| crystal | space group | case | method | remark | result | expt. |
|---|---|---|---|---|---|---|
| Al1 F5 Mg1 | Cm, No. 8 | - | HSE06 | - | calculated VBM–CBM gap 9.4 eV | - |
| Nb3WAl2C2 | P3m1 | - | PBEsol | - | E_form -0.5 eV/atom | - |
| alpha-Zr2N2S | - | -1% biaxial strain in the (0001) plane | PBEsol | - | c13 107.4 GPa; c33 269.6 GPa; c44 101.9 GPa; E_strained − E_unstrained 3.287 meV per atom; mean biaxial stress (tension positive) -3.706 GPa; Poisson's ratio from the Hill-averaged bulk and shear moduli 0.294 | - |
| Ga1 Li2 Mo5 | I4/mmm, No. 139 | - | PBE | - | density ρ 7.91 g/cm3; decomposition energy (negative if stable) 504 meV per atom; cohesive energy of the solid 4.28 eV/atom; total DOS at the Fermi energy 0.84 per eV per atom | - |
| Fe1 Sb1 Te1 | P21/c, No. 14 | - | r²SCAN+rVV10 | - | volume per atom 20 Å^3/atom | - |
| Al1 Br6 Li3 | R3, No. 146 | - | LDA | - | TDDFT absorption depth at 30.4 nm 132.3 nm; TDDFT absorption depth at 58.4 nm 16.1 nm; reflectance at a wavelength of 30.4 nm from time-dependent density functional theory 0.34 %; reflectance at a wavelength of 58.4 nm from time-dependent density functional theory 6.4 %; optical penetration depth at 30.4 nm divided by that at 58.4 nm 8.2 | - |
| GaAlP2 | P3m1 | -1% uniaxial strain along [1-100] | PBE | - | volume per atom 21 Å^3/atom | - |
| Hf1 Li2 N2 | P-3m1, No. 164 | - | HSE06 | - | net magnetization 0.0 Bohr magnetons per atom | - |
| Ti2GaC MAX phase | P63/mmc | - | r²SCAN | - | ρ(300 K) 15 μΩ-cm | - |
| 3R-WS2 | R3m | - | GFN1-xTB (tight binding) | doubtful: it relaxed to a cell whose proportions differ from the given one's by over 8% | volume per atom 17 Å^3/atom | volume = 17.74 Å³/atom (diffraction) |
| N3 Nb1 Ta1 Ti1 | I4mm, No. 107 | - | MACE-MPA-0 (machine-learned potential) | - | c44 63.99 GPa; Poisson's ratio from the Hill-averaged bulk and shear moduli 0.344; speed of sound (longitudinal, polycrystalline) 6.583 km/s; transverse sound velocity vt of the polycrystalline aggregate 3.209 km/s; Debye temperature ΘD from the average sound velocity 490.8 K | N3 Nb1 Ta1 Ti1 (alloy, Fm-3m): Debye temperature = 673 K (calorimetric, T^3 term of low-temperature heat capacity) |
| CsHg2Br5 | I4/mcm | - | r²SCAN+rVV10 | - | calculated Eg (direct) 2.23 eV | - |